{"formula": "alpha-Al", "case": "-0.75% biaxial strain in the (001) plane", "xc": "DFT (PBEsol)", "remark": "doubtful: the k-mesh, or the interpolation on it, may be too coarse", "density [g/cm³]": 2.805, "mean distance to the nearest neighbour [Å]": 2.818, "shortest distance from Al to its first shell of neighbours [Å]": 2.818, "longest distance from Al to its first shell of neighbours [Å]": 2.832, "strain normal to the (001) plane [%]": 0.239, "experiment": "unstrained Al (fcc, Fm-3m): density = 2.71 g/cm³ (293 K)"}
{"formula": "cubic antiperovskite Sr3AsN (110) surface", "case": "another cut", "xc": "r2SCAN+rVV10", "remark": "may be polar", "surface energy [J/m²]": 1.42}
{"formula": "orthorhombic LiSbO3", "sg": "Pnna, no. 52", "xc": "HSE06 hybrid DFT", "theoretical least direct gap [eV]": 4.28}
{"formula": "Cu2CoO3", "sg": "Pmmn", "xc": "r2SCAN meta-GGA", "volume [Å³ per atom]": 10.2, "experiment": "volume = 9.98 Å³/atom (diffraction)"}
{"formula": "orthorhombic MoO3", "sg": "Pmc2_1, no. 26", "xc": "r2SCAN meta-GGA", "density [g/cm³]": 4.38, "cohesive energy [eV/atom]": 5.59, "experiment": "MoO3 (molybdite, Pnma): density = 4.72 g/cm³ (calculated from X-ray cell); MoO3 (orthorhombic, Pnma): cohesive energy = 2136 kJ/mol, or 5.535 eV per atom (atomization energy at 0 K)"}
{"formula": "SrGdBi", "sg": "I4/mmm", "xc": "r2SCAN+rVV10", "volume [Å³ per atom]": 34.5}
{"formula": "zinc-blende AlAs", "sg": "F-43m", "case": "at 6 GPa", "xc": "DFT (PBEsol)", "theoretical band gap [eV]": 1.20, "experiment": "AlAs (F-43m) at ambient pressure: band gap = 2.15 eV (300 K)"}
{"formula": "orthorhombic ZnTcMo", "sg": "Fdd2, no. 43", "xc": "a learned potential, which relaxed it where DFT didn't", "volume, as a learned potential alone relaxes it [Å³ per atom]": 14.60, "formation energy, as a learned potential alone relaxes it [eV per atom]": 0.130, "energy above rivals, as a learned potential alone relaxes it [meV per atom]": 180}
{"formula": "orthorhombic ReZrGdB6", "sg": "Pmma, no. 51", "xc": "r2SCAN meta-GGA", "largest atomic moment [μB]": 6.96, "magnetisation [T]": 0.86, "size of the spin polarisation at Fermi level [%]": 0.0, "lead of parallel spins over the best other order [meV per magnetic atom]": 1}
{"formula": "TaNb2VO10", "sg": "Pm", "case": "+1.5% uniaxial strain along [100], other dimensions held", "xc": "r2SCAN+D3(BJ)", "remark": "doubtful", "hole mass (harmonic mean over directions) [m_e]": 2.023}
{"formula": "GaAl3N4", "sg": "I-42m", "xc": "r2SCAN meta-GGA", "mean electron effective mass [electron masses]": 0.40}
{"formula": "hexagonal Zn2Ni3Th", "sg": "P6/mmm, no. 191", "case": "element: Zn", "xc": "PBEsol, harmonic", "lowest optical phonon at Γ (negative if imaginary) by PBEsol [cm⁻¹]": -52, "highest phonon at Γ without the LO shift by PBEsol [cm⁻¹]": 303, "lowest phonon among the waves that double the cell (negative if imaginary) by PBEsol [cm⁻¹]": -30, "most imaginary phonon (negative, or 0 if there is none) by PBEsol [cm⁻¹]": -52, "top of the phonon spectrum by PBEsol [cm⁻¹]": 316}
{"formula": "orthorhombic BeWB2", "sg": "Cmcm, no. 63", "xc": "r2SCAN meta-GGA", "formation energy [eV per atom]": -0.11}
{"formula": "LuMg2Rh4Bi", "sg": "R-3m", "xc": "r2SCAN meta-GGA", "density [g/cm³]": 10.52, "cohesive energy [eV/atom]": 4.56, "states at Fermi level [per eV per atom]": 0.42}
{"formula": "monoclinic Hf3SSe3Te2", "sg": "Cm, no. 8", "case": "sheet, 2 layers", "xc": "r2SCAN+D3(BJ)", "cleavage energy [J/m²]": 0.34}
{"formula": "hexagonal Ti", "sg": "P6/mmm, no. 191", "xc": "AM05", "volume [Å³ per atom]": 16.4, "experiment": "Ti (P63/mmc): volume = 17.64 Å³/atom (diffraction)"}
{"formula": "MgPdAg2", "sg": "P4/mmm", "xc": "DFT (PBEsol)", "theoretical band gap [eV]": 0.00}
{"formula": "tetragonal GeS2 (110) surface", "sg": "I-42d, no. 122", "case": "11.8 Å film", "xc": "HSE06@PBE", "theoretical band gap [eV]": 3.16, "experiment": "bulk GeS2 (amorphous): optical gap = 3.2 eV (298 K, approximate)"}
{"formula": "monoclinic RbBSe2", "sg": "C2/c, no. 15", "xc": "DD-r2SCANH with spin-orbit coupling", "excess of the least direct gap over the band gap by DD-r2SCANH [eV]": 0.25}
{"formula": "cubic ReO3", "sg": "Pm-3m, no. 221", "case": "-1% biaxial strain in the (111) plane", "xc": "DFT (PBEsol)", "lattice constant a [Å]": 3.737, "density [g/cm³]": 7.454, "mean distance to the nearest neighbour [Å]": 1.869, "shortest distance from Re to its first shell of neighbours [Å]": 1.869, "longest distance from Re to its first shell of neighbours [Å]": 1.869, "strain normal to the (111) plane [%]": 1.211, "experiment": "unstrained ReO3 (cubic, Pm-3m): density = 7.424 g/cm³ (293 K, X-ray density); unstrained ReO3 (simple cubic, Pm-3m): a = 3.734 Å"}
{"formula": "cubic OsRuMnSb", "sg": "F-43m, no. 216", "xc": "r2SCAN meta-GGA", "density [g/cm³]": 12.88, "energy above competing phases [meV/atom]": 154, "cohesive energy [eV/atom]": 5.07, "states at Fermi level [per eV per atom]": 0.37}
{"formula": "triclinic Fe4Cs13O17", "sg": "P1, no. 1", "xc": "r2SCAN+U", "remark": "the magnetic order is undecided", "largest atomic moment [μB]": 2.35, "magnetisation [T]": 0.16, "lead of parallel spins over the best other order [meV per magnetic atom]": 0.0}
{"formula": "Sc2O2S", "sg": "P63/mmc", "xc": "HSE06 hybrid DFT", "theoretical least direct gap [eV]": 3.79}
{"formula": "monoclinic NaHS·H2O", "sg": "C2/m, no. 12", "xc": "rev-vdW-DF2", "volume [Å³ per atom]": 15.1}
{"formula": "rhombohedral ScLiCs2Cl6", "sg": "R-3m, no. 166", "xc": "r2SCAN+rVV10", "density [g/cm³]": 3.28, "energy above competing phases [meV/atom]": -23, "cohesive energy [eV/atom]": 3.99}
{"formula": "AlTi2C MAX phase", "sg": "P6_3/mmc, no. 194", "case": "+2% biaxial strain in the (0001) plane", "xc": "DFT (PBEsol)", "lattice constant a [Å]": 3.098, "lattice constant c [Å]": 13.51, "density [g/cm³]": 3.983, "mean distance to the nearest neighbour [Å]": 2.303, "shortest distance from Ti to its first shell of neighbours [Å]": 2.111, "longest distance from Ti to its first shell of neighbours [Å]": 2.111, "experiment": "unstrained AlTi2C (211 MAX phase, P63/mmc): density = 4.1 g/cm³; unstrained AlTi2C (Cr2AlC type, P63/mmc): a = 3.04 Å"}
{"formula": "BaSiH2", "sg": "P21/m", "xc": "HSE06 hybrid DFT", "volume [Å³ per atom]": 18.1}
{"formula": "GaP (dopant: Be, dopant density: 1×10¹⁵/cm³, applied strain: +0.5%)", "xc": "VASP (r2SCAN)", "remark": "the next with an even envelope", "splitting to the next level [meV]": 28.9}
{"formula": "rhombohedral UThO2N2", "sg": "R-3m, no. 166", "xc": "r2SCAN+rVV10", "density [g/cm³]": 11.02, "cohesive energy [eV/atom]": 7.43}
{"formula": "trigonal TiHfCCl2", "sg": "P-3m1, no. 164", "xc": "r2SCAN+rVV10, from the optical spectrum", "plasma energy of the free electrons [eV]": 2.75}
{"formula": "TiO2(B)", "sg": "C2/m, no. 12", "xc": "r2SCANh", "volume [Å³ per atom]": 11.8, "experiment": "TiO2 (P42/mnm): volume = 10.38 Å³/atom (diffraction)"}
{"formula": "chalcopyrite CaGeN2", "xc": "r2SCAN+rVV10", "static dielectric constant": 14.5}